{"formula": "orthorhombic Ba3O5Ru", "sg": "Immm", "xc": "r2SCAN meta-GGA", "ΔH_f [eV per atom]": -2.38}
{"formula": "cubic CoFe7N2", "sg": "Fm-3m", "xc": "r2SCAN meta-GGA", "ΔH_f [eV per atom]": -0.05}
{"formula": "monoclinic Ga3PdSm2", "sg": "Cm", "xc": "r2SCAN meta-GGA", "ΔH_f [eV per atom]": -0.84}
{"formula": "monoclinic O8Ru3", "sg": "P21/c", "xc": "r2SCAN meta-GGA", "ΔH_f [eV per atom]": -0.94}
{"formula": "monoclinic Ag2PaRb2Te4", "sg": "C2/m", "xc": "r²SCAN+rVV10", "ΔH_f [eV per atom]": -0.93}
{"formula": "orthorhombic Al5BaIr2", "sg": "Immm", "xc": "r2SCAN meta-GGA", "ΔH_f [eV per atom]": -0.74}
{"formula": "K6ZnO4", "sg": "P63mc", "xc": "r2SCAN meta-GGA", "ΔH_f [eV per atom]": -1.34}
{"formula": "cubic potassium hexafluoronickelate (K2NiF6)", "sg": "Fm-3m", "xc": "r²SCAN+U", "ΔH_f [eV per atom]": -2.42, "lab value": "formation enthalpy = -1963 kJ/mol (at 298 K, by solution calorimetry)"}